The electron affinity of the yttrium (Y) atom is 30 kJ/mol. Zirconium (Zr)'s electron affinity is 42 kJ/mol. The electron affinity of niobium (Nb) is 89 kJ/mol. The element molybdenum (Mo) has an electron affinity of 72 kJ/mol. The electron affinity of ruthenium (Ru) is 101 kJ/mol. In the gas phase, rhodium (Rh) has an electron affinity of 110 kJ/mol as a free atom.